Simulation summary

| formula | space group | method | remark | result | experiment |
|---|---|---|---|---|---|
| Nd3Ni2CuGa3 | P-62m, #189 | PBE | - | shear modulus μ 25.2 GPa; elastic modulus (E) 68 GPa | - |
| BiI3 | Imm2 | r2SCAN+rVV10 | - | V/N 43.0 Å³ per atom | BiI3 (R-3): volume 42.23 Å³/atom (diffraction) |
| La3Th4Sc4 | I4/mmm | PBEsol | - | ΔHf 0.05 eV atom⁻¹ | - |
| Ca2MgC3N6 | C2/m, #12 | HSE06@PBE | - | calculated energy gap 4.92 eV | - |
| MgZn2TeO6 | R3 | r²SCAN | - | electron effective mass m* 0.32 m_e | - |
| α-aluminium hydride | - | r²SCAN | - | V/N 8.3 Å³ per atom | AlH3 (Pnnm): volume 9.52 Å³/atom (293 K, diffraction) |
| NiCu2Al | F-43m, #216 | r²SCAN | - | density of electronic states g(E) within roughly 0.2 eV on either side of the Fermi level 0.382 states/eV per atom; Fermi-surface average of vF 8.480 10⁵ m/s; arithmetic mean of the Voigt and Reuss shear moduli 45.59 GPa; aggregate Young's modulus Y (VRH) 125.5 GPa; elastic stiffness coefficient c11 175.8 GPa; elastic stiffness coefficient c12 164.8 GPa | - |
| Cu2Nb4O11 | C2/m | PBEsol | doubtful | electron effective mass m* 1.52 m_e | - |